Computed values

Calculations on NiCuSi (P63/mmc) with r2SCAN yield a convex hull distance ΔE_hull of 51 meV per atom, a crystal binding energy relative to isolated atoms of 4.68 eV/atom, a N(EF) of 0.23 per eV per atom, a Sommerfeld parameter γ from the bare DOS at EF of 1.59 mJ/(mol K²) and a density ρ of 7.44 g/cm³.
With r2SCAN, harmonic, at constant volume, we obtain for CaFeO3 (Pnma) a lattice specific heat at 298 K in the harmonic approximation (r2SCAN) of 100.5 J/(mol K).
Calculations on UHTeBr (R3m) with r2SCAN+rVV10 yield a convex hull distance ΔE_hull of 27 meV per atom, a crystal binding energy relative to isolated atoms of 4.15 eV/atom, a N(EF) of 0.06 per eV per atom, a Sommerfeld parameter γ from the bare DOS at EF of 0.60 mJ/(mol K²), a density ρ of 7.64 g/cm³ and a formation enthalpy with spin-orbit coupling of -1.068 eV/atom.
With r2SCAN, we obtain for ThCr2Si2-type KNi2Se2 a convex hull distance ΔE_hull of 39 meV per atom, a crystal binding energy relative to isolated atoms of 3.67 eV/atom, a N(EF) of 0.55 per eV per atom, a Sommerfeld parameter γ from the bare DOS at EF of 6.45 mJ/(mol K²) and a density ρ of 5.18 g/cm³. Measurements on KNi2Se2 (I4/mmm) find a Sommerfeld coefficient of 44 mJ/(mol K²) (with a mass enhanced only at low temperatures, from 2 to 10 K, by heat capacity, on a powder).
With r2SCAN+U, we obtain for BaSrCu3CmO7 (Pmm2) a N(EF) of 0.20 per eV per atom, a Sommerfeld parameter γ from the bare DOS at EF of 0.58 ×10⁻⁴ k_B/K per atom, a density ρ of 7.49 g/cm³, a total magnetic moment of 0.00 μB per formula unit and a formation enthalpy with spin-orbit coupling of -2.037 eV/atom.
With PBEsol, we obtain for SrCaAuBi (F-43m) a lowest zone-center optical phonon frequency (negative if imaginary) of 38.04 cm-1, an average linear CTE at 300 K of 22.84 10⁻⁶/K, an overall Grueneisen parameter (T = 300 K) of 2.086, a heat capacity at 300 K under constant pressure of 102.12 J/(mol K) and an absolute entropy at 298.15 K of 205.12 J/(mol K).
With r2SCAN, we obtain for Hf2Pd (I4/mmm) a convex hull distance ΔE_hull of 0.0 meV per atom, a crystal binding energy relative to isolated atoms of 6.12 eV/atom, a N(EF) of 0.58 per eV per atom, a Sommerfeld parameter γ from the bare DOS at EF of 4.08 mJ/(mol K²), a density ρ of 13.31 g/cm³ and a formation enthalpy with spin-orbit coupling of -0.516 eV/atom.
Calculations on Ru3CuCo3 (R3m) with PBEsol+DMFT yield a Sommerfeld coefficient γ of 38.052 mJ/(mol K²).
Calculations on EuNiAs2 (Cmcm) with r2SCAN yield a convex hull distance ΔE_hull of 0.0 meV per atom, a crystal binding energy relative to isolated atoms of 4.02 eV/atom, a N(EF) of 0.47 per eV per atom, a Sommerfeld parameter γ from the bare DOS at EF of 4.44 mJ/(mol K²) and a density ρ of 7.81 g/cm³.
Calculations on SrMn2Sb2 (P-3m1) with r2SCAN+rVV10 yield a heat capacity Cv at 50 K of 51.5 J/(mol K), a heat capacity Cv at 100 K of 93.5 J/(mol K), a heat capacity Cv at 200 K of 115.5 J/(mol K), a heat capacity Cv at 298 K of 120.5 J/(mol K), a heat capacity Cv at 600 K of 123.5 J/(mol K) and a heat capacity Cv at 1000 K of 124.5 J/(mol K).
Calculations on Tb2RuB6 (Pbam) with r2SCAN yield a convex hull distance ΔE_hull of 0.0 meV per atom, a N(EF) of 0.08 per eV per atom, a Sommerfeld parameter γ from the bare DOS at EF of 1.80 mJ/(mol K²) and a density ρ of 8.27 g/cm³.
With r2SCAN+rVV10, we obtain for Y5AgSe8 (F-43m) a heat capacity Cv at 50 K of 137 J/(mol K), a heat capacity Cv at 100 K of 253 J/(mol K), a heat capacity Cv at 200 K of 319 J/(mol K), a heat capacity Cv at 298 K of 335 J/(mol K), a heat capacity Cv at 600 K of 346 J/(mol K) and a heat capacity Cv at 1000 K of 349 J/(mol K).
With r2SCAN, we obtain for BaLa2Pd9 (R-3m) a convex hull distance ΔE_hull of 31 meV per atom, a crystal binding energy relative to isolated atoms of 4.59 eV/atom, a N(EF) of 0.30 per eV per atom, a Sommerfeld parameter γ from the bare DOS at EF of 8.5 mJ/(mol K²) and a density ρ of 9.70 g/cm³.
Calculations on Ca2RhSi (Pmc21) with PET-MAD, harmonic, on a structure that the potential relaxed and DFT didn't yield an upper-to-lower edge frequency ratio of the lowest phonon band gap (machine-learning potential, 1 if no gap) of 1.12, a ZPE (MLIP) of 30.7 meV per atom and a vibrational entropy at 298 K by a learned potential of 140.0 J/(mol K).
Calculations on MgZn4O5 (P3m1) with harmonic phonons in HSE06 (as a correction to r2SCAN's) yield a S_vib (298 K, HSE06) of 202 J/(mol K), a heat capacity at 298 K in the harmonic approximation (HSE06) of 195 J/(mol K), an upper edge divided by lower edge of the lowest-frequency gap in the HSE06 phonon spectrum (set to 1 without a gap) of 1, an ω_max(Γ) (HSE06, no LO-TO splitting) of 654 cm-1, a frequency of the most unstable phonon mode in HSE06 (negative, or 0 if all modes are stable) of 0 cm-1 and a lowest ω_opt(Γ) from HSE06 (< 0 if imaginary) of 37 cm-1.
With r2SCAN+rVV10, we obtain for Au3TiTe4 (P-43m) a convex hull distance ΔE_hull of 60 meV per atom, a crystal binding energy relative to isolated atoms of 3.59 eV/atom, a N(EF) of 0.60 per eV per atom, a Sommerfeld parameter γ from the bare DOS at EF of 11.28 mJ/(mol K²), a density ρ of 8.26 g/cm³ and a formation enthalpy with spin-orbit coupling of -0.295 eV/atom.
Calculations on Sr2Au9Al3 (C2/c) with r2SCAN yield a convex hull distance ΔE_hull of 2 meV per atom, a crystal binding energy relative to isolated atoms of 3.80 eV/atom, a N(EF) of 0.34 per eV per atom, a Sommerfeld parameter γ from the bare DOS at EF of 11.2 mJ/(mol K²), a density ρ of 12.25 g/cm³ and a formation enthalpy with spin-orbit coupling of -0.578 eV/atom.
Calculations on Hf2Ni3Ag (P4mm) with r2SCAN yield a convex hull distance ΔE_hull of 105 meV per atom, a crystal binding energy relative to isolated atoms of 5.24 eV/atom, a N(EF) of 0.39 per eV per atom, a Sommerfeld parameter γ from the bare DOS at EF of 5.46 mJ/(mol K²), a density ρ of 11.8 g/cm³ and a formation enthalpy with spin-orbit coupling of -0.318 eV/atom.
Calculations on GeSb2O5 (Cmc21) with a learned potential, harmonic, on a structure that the potential relaxed and DFT didn't yield an upper-to-lower edge frequency ratio of the lowest phonon band gap (machine-learning potential, 1 if no gap) of 1.11, a ZPE (MLIP) of 65.6 meV per atom and a vibrational entropy at 298 K by a learned potential of 176.8 J/(mol K).
Calculations on Ca2Al (Pnma) with r2SCAN yield a convex hull distance ΔE_hull of 36 meV per atom, a crystal binding energy relative to isolated atoms of 2.76 eV/atom, a N(EF) of 0.74 per eV per atom, a Sommerfeld parameter γ from the bare DOS at EF of 5.22 mJ/(mol K²) and a density ρ of 1.94 g/cm³.
Calculations on SrPd2B2 (Fddd) with PBEsol+DMFT yield a Sommerfeld coefficient γ of 5.520 mJ/(mol K²).
Calculations on TaNb2Al (P4/mmm) with PBEsol+DMFT yield a Sommerfeld coefficient γ of 6.468 mJ/(mol K²).
With PBEsol+DMFT, we obtain for NiPtZn6 (P4/mmm) ((1+1) SL) a Sommerfeld coefficient γ of 5.304 mJ/(mol K²).
With PBEsol+DMFT, we obtain for Ru2NiAl3 (P4/mmm) (-1.6% uniaxial strain along [001]) a Sommerfeld coefficient γ of 8.208 mJ/(mol K²).